Simulation summary

PdCo2Zr2 (#127) by r²SCAN with spin–orbit coupling → orbital magnetic moment of cobalt with spins along c 0.040 Bohr magnetons, orbital contribution to the Co magnetic moment with spins oriented along the a axis 0.049 Bohr magnetons
Sc3NS2 (P-3m1) by r²SCAN → NN Sc–N separation 2.31 Å, NN Sc–S separation 2.56 Å
C13H9MnNO5 (#74) by r²SCAN+rVV10 → average volume per atom 11.2 A^3/atom [measured: volume 11.56 Å³/atom (173 K, diffraction)]
beta-ZnP2 (P21/c), Ge on P's site, site 4e at 0.08 0.74 0.89 by HSE → zero-phonon transition energy for hole capture by the q = -1 defect 0.95 eV, reorganisation energy λ for hole capture by a centre of charge -1 0.18 eV, mean phonon energy ħω for hole capture at q = -1 30 meV, Huang–Rhys factor S (lower bound, hole capture, q = -1) 6.1, classical barrier for nonradiative hole capture in charge state -1 0.81 eV, peak emission energy Eem for hole capture at charge -1 (if radiative) 0.77 eV